La11Pd4Zn9 (Cmmm) was studied in r2SCAN, where its Zn–Zn nearest-neighbor distance equals 2.84 angstrom, its nearest-neighbour Pd–Zn distance equals 2.95 angstrom, its nearest-neighbour La–Pd distance equals 2.98 angstrom and its nearest-neighbour La–Zn distance equals 3.22 angstrom.
tetragonal NbP(001) grown on cubic InSb(100) was studied in r²SCAN+rVV10, where its shortest nearest-neighbour distance across the interface equals 2.88 angstrom.
tetragonal Ca-Cu-In compound Ca$_4$CuIn$_3$ (P4/mmm, tetragonal) was studied in r2SCAN, where its nearest-neighbour Ca–Cu distance equals 3.13 angstrom and its nearest-neighbour Ca–In distance equals 3.31 angstrom.
Within r²SCAN+rVV10, the (011) surface of Sb2S3 (P21/m) (ending in 2 Sb over S, from the bulk band edges) is found to have a valence band maximum below the vacuum level of 4.87 eV.
Within r2SCAN, trigonal barium scandium tungsten oxide Ba$_3$Sc$_2$WO$_9$ (P-3m1, trigonal) is found to have a mean Bader effective charge Q$_B$ of Ba of 1.59 e, a mean Bader effective charge Q$_B$ of Sc of 2.07 e, a mean Bader effective charge Q$_B$ of W of 3.11 e and a mean Bader effective charge Q$_B$ of O of -1.34 e.
Within rev-vdW-DF2, monoclinic BiSbSe$_4$ (C2/m, monoclinic) is found to have a formation energy per atom of -0.18 eV per atom.
Within HSE06, monoclinic copper indium vanadium oxide CuInVO$_5$ (P2$_1$/c, monoclinic) is found to have a theoretical energy band gap of 3.48 eV.
Within r²SCAN+rVV10 with HSE06 band edges, a LaOCl/MgPSe$_3$ heterobilayer is found to have a CBO (LaOCl − MgPSe$_3$) of 1.39 eV.
Within r2SCAN, the germanium–yttrium complex (Ge$_{Al}$–Y$_{Al}$) in wurtzite AlN (remark: the host may rearrange around Ge_Al–Y_Al(-1)) is found to have a metastable (0/1-) level relative to the valence band maximum of 3.79 eV.
monoclinic TlInGeSe$_3$ (P2$_1$/m, monoclinic) was studied in r²SCAN+rVV10, where its Ge 4s PDOS per atom integrated over occupied states equals 1.6, its normalized first moment of the occupied Ge 4s projected density of states about the VBM equals -7.67 eV, its Ge 4p PDOS per atom integrated over occupied states equals 2.2, its Se 4p PDOS per atom integrated over occupied states equals 4.5 and its normalized first moment of the occupied Se 4p projected density of states about the VBM equals -2.85 eV.
Within MACE-MPA-0 (machine-learned potential), monoclinic AgCuCdSnSe$_2$S$_2$ (C2, monoclinic) (1/1 SL) is found to have a Hill shear modulus of 14.70 GPa, an E$_{VRH}$ of 39.98 GPa, a highest Γ-point phonon frequency of the simulation cell of 277.8 cm-1, a Hill-averaged Poisson ratio of 0.360, a longitudinal wave velocity of the polycrystalline aggregate of 3.618 km s⁻¹ and a v$_t$ (polycrystal) of 1.691 km s⁻¹.
the largely disordered Pd$_3$Lu/amorphous Al$_2$O$_3$ interface, interfacial oxygen 7 nm⁻² was studied in r²SCAN with HSE06 band edges (remark: a learned potential made the glass; doubtful), where its p-type barrier height equals 3.129 eV.
Within PBEsol, tetragonal Ti-Co-Pt compound Ti$_5$Co$_4$Pt (P4/mmm, tetragonal) is found to have a near-Fermi-level density of states (DOS, window half-width ≈ 0.2 eV) of 1.139 states/eV per atom, a spin polarization near the Fermi level of 12.48 % and a largest local spin magnetic moment μ$_{spin}$ of 0.546 Bohr magnetons.
Within r2SCAN, rhombohedral zinc gallium selenide Zn$_3$Ga$_2$Se$_6$ (R3, rhombohedral) is found to have a mean atomic volume of 23.9 A^3/atom.
Titanium incorporated on the silicon sublattice (Ti$_{Si}$) in sinoite (Si$_2$ON$_2$) (growth conditions giving the lowest defect formation energy) was studied in r²SCAN with HSE06 band edges, where its formation energy ΔE$_f$ with the Fermi level at the center of the bandgap equals 1.42 eV.
Within r2SCAN, orthorhombic Ca-Ni-Cu-Ga compound Ca$_2$NiCuGa (Imm2, orthorhombic) is found to have a mean Bader effective charge Q$_B$ of Ca of 1.30 e, a mean Bader effective charge Q$_B$ of Ni of -0.99 e, a mean Bader effective charge Q$_B$ of Cu of -0.85 e and a mean Bader effective charge Q$_B$ of Ga of -0.77 e.
LaInTe2 (R-3m) was studied in r²SCAN+rVV10, where its formation energy per atom equals -1.22 eV per atom.
Within r²SCAN+rVV10, monoclinic potassium sodium gallium bromide K$_2$NaGaBr$_4$ (P2/m, monoclinic) is found to have a valence-band separation E$_{v1}$ − E$_{v2}$ of 1.33 eV.
monoclinic thallium barium ruthenium oxide TlBa$_2$RuO$_6$ (C2/m, monoclinic) was studied in HSE06, where its theoretical energy band gap equals 1.70 eV.
orthorhombic C$_{12}$H$_9$InO$_6$ (Pmc2$_1$, orthorhombic) was studied in r²SCAN+rVV10, where its nearest-neighbour H–O distance equals 0.96 angstrom, its nearest-neighbour H–C distance equals 1.08 angstrom, its nearest-neighbour C–O distance equals 1.26 angstrom, its C–C nearest-neighbor distance equals 1.37 angstrom and its nearest-neighbour In–O distance equals 2.10 angstrom.
MnBC5O5Cl2 (Fdd2) was studied in r²SCAN+U+rVV10, where its mean atomic volume equals 16.2 A^3/atom. When MnBC5O5Cl2 (Fdd2) is measured, the volume is 17.30 Å³/atom (173 K, diffraction).
Within r2SCAN, monoclinic Y-Rh-Zn compound YRhZn$_{11}$ (C2/m, monoclinic) is found to have an elastic stiffness C46 of 0.3 GPa.
ferroelectric LiTaO$_3$ was studied in r2SCAN, where its Fröhlich polaron constant α of conduction electrons equals 3.09, its polaron binding energy E$_{pol}$ (electron) equals 269 meV, its effective mass of the electron polaron equals 3.1 m₀ and its effective LO phonon energy ħω_LO equals 83 meV.
Within r2SCAN, trigonal rubidium platinum carbide Rb$_2$PtC$_2$ (P-3m1, trigonal) (for T = 300 K) is found to have a κ$_L$ ∥ a (within one 100 nm grain) of 1.1 W/m-K, a lattice thermal conductivity κ$_L$ of an individual 100 nm crystallite along the b axis of 1.1 W/m-K and a κ$_L$ ∥ c (within one 100 nm grain) of 14 W/m-K.
tetragonal Mn-In-Sn compound Mn$_2$InSn (I4mm, tetragonal) was studied in r2SCAN, where its mean atomic volume equals 19.9 A^3/atom.
monoclinic gold silver indium antimonide Au$_2$Ag$_8$InSb (C2/m, monoclinic) (external pressure of 10 GPa) was studied in TM (remark: doubtful), where its near-Fermi-level density of states (DOS, window half-width ≈ 0.4 eV) equals 0.231 states/eV per atom.
Within r2SCAN, rhombohedral BaZn$_2$(SeO$_3$)$_2$Cl$_2$ (R-3m, rhombohedral) is found to have a valence-band separation E$_{v1}$ − E$_{v2}$ of 0.37 eV.
Within HSE06, triclinic C$_{12}$H$_{28}$Cl$_2$CuN$_4$O$_{10}$ (P-1, triclinic) is found to have a theoretical energy band gap of 3.65 eV.
tetragonal lanthanum silver titanium oxide LaAgTiO$_4$ (P4/nmm, tetragonal) was studied in r2SCAN, where its Fröhlich polaron constant α of conduction electrons equals 2.29, its polaron binding energy E$_{pol}$ (electron) equals 130 meV and its effective mass of the electron polaron equals 1.2 m₀.
Within r2SCAN, orthorhombic AcCm$_3$N$_4$ (Amm2, orthorhombic) is found to have a heat of formation with spin-orbit effects included of -1.452 eV per atom and a DOS(E$_F$) (with SOC) of 0.018 per eV per atom.
Cs2NaLiMn2Te4 (C222) was studied in PET-OMat-S (machine-learned potential) (remark: not the ground state), where its B$_0$ equals 16 GPa.
CrVO4-type AlPO$_4$ was studied in r2SCAN (remark: without LO-TO splitting), where its ω$_{max}$(Γ) equals 1198 cm-1.